## TiVMo (space group Imma, #74)
DFT (r2SCAN) results
cell volume per atom: 15.7 Å3/atom

## Rb2Zn3(SeO3)4 (space group P21/c)
BEEF-vdW results
cell volume per atom: 19.1 Å3/atom
experimental value: volume = 17.32 Å³/atom (293 K, diffraction)

## CrNi4 (space group I4/m)
MEAM (force field) results
cell volume per atom: 11.1 Å3/atom

## BaSr3Be4F16 (space group P1)
DFT (r2SCAN) results
cell volume per atom: 13.2 Å3/atom